Calculated properties

As measured, AgSbO3 (R-3) has an optical gap of 2.5 eV (at room temperature, by spectroscopic ellipsometry, on a pressed pellet). With r2SCAN, we obtain for ilmenite AgSbO₃ a calculated band gap of 0.65 eV.
Calculations on GaAlSb2 in R3m with HSE06 yield a calculated band gap of 1.05 eV.
With HSE06, we obtain for Mn₃Pd₅ in No. 10 a calculated band gap of 0.00 eV.
Calculations on Ti2ON2 in P1 with HSE06 yield a calculated band gap of 2.10 eV.
With r2SCAN+rVV10, we obtain for LiHgIn₃Sb₄ in No. 215 a calculated band gap of 0.00 eV.
Calculations on MgSc₂Ni in No. 123 with HSE12s yield a calculated band gap of 0.00 eV.
With HSE12+SOC, we obtain for HfScCu in P4/mmm a calculated band gap of 0.00 eV.
With rev-vdW-DF2, we obtain for TaFeIr2 in I-4m2 (remark: not the ground state) a calculated band gap of 0.00 eV.
With HSEsol, we obtain for the (10-10) surface of ZrRhAs in P-62m (5.7 Å film) a calculated band gap of 0.00 eV.
Calculations on Y₂MgZn₄ in No. 12 with r2SCAN yield a calculated band gap of 0.00 eV.
With HSE06+D3(BJ), we obtain for As₃PO₄F₄ in No. 1 a calculated band gap of 5.19 eV.
Calculations on Co₂NiGa₃ in No. 123 (-1% biaxial strain in the (001) plane) with r2SCAN yield a calculated band gap of 0.00 eV.
With HSE06, we obtain for InGaSe3 in R3m a calculated band gap of 1.17 eV.
With HSE06, we obtain for Y₂Co₃CuGe₄ in No. 115 a calculated band gap of 0.00 eV.
Calculations on CaHf₃Zr₂N₆ in No. 12 with HSE06 yield a calculated band gap of 0.00 eV.
Calculations on RaEuF₅ in No. 15 with HSE06 yield a calculated band gap of 5.26 eV.
Calculations on Rb₅AgO₂Te in No. 123 with PBEsol yield a calculated band gap of 1.30 eV.
With r2SCAN+U, we obtain for Tm₂Cu(SO₄)₂(TeO₃)₂ in No. 2 (remark: 4f levels left out) a calculated band gap of 2.67 eV.
With HSE06, we obtain for C₆H₂₀N₄Si in No. 2 a calculated band gap of 5.13 eV.
Calculations on Be(NH₃)₂Cl₂ in No. 14 with HSE06 yield a calculated band gap of 6.87 eV.
With HSE06, we obtain for Mg2Y2ZnAu3 in I4mm a calculated band gap of 0.00 eV.
With HSE06, we obtain for GaVBr₄ in No. 12 a calculated band gap of 0.66 eV.
Calculations on HfVNi₂Ge₄ in No. 99 (on the lattice of HfTiNi2Ge4) with r2SCAN+rVV10 yield a calculated band gap of 0.00 eV.
Calculations on Tl2Cu2CrSe4 in C2/m with r2SCAN yield a calculated band gap of 0.00 eV.